First-principles data

According to r²SCAN, TaNb (Pm3̄m, cubic) (in the unit cell of TaMo) has an electron-phonon mass enhancement parameter λ of 1.098 and an electronic mean free path at T = 300 K of 3.539 nm. Experimentally, unstrained TaNb (alloy, Im-3m) has an electron–phonon coupling constant of 0.78 (by McMillan's formula, from measured Tc and Debye temperature).
According to GGA-PBEsol, rock-salt yttrium monosulphide (remark: doubtful) has an electron-phonon mass enhancement parameter λ of 0.604.
At the GGA-PBEsol level, bcc molybdenum (at 15 GPa) (remark: doubtful) shows an electron-phonon mass enhancement parameter λ of 0.412. Experiment gives Mo (bcc, Im-3m) at ambient pressure an electron–phonon coupling constant of 0.41 (by McMillan's formula, from McMillan equation with mu* = 0.13).
According to r²SCAN, palladium (Pd) (Fm3̄m, cubic) has an electron-phonon mass enhancement parameter λ of 0.394 and an electronic mean free path at T = 300 K of 7.821 nm.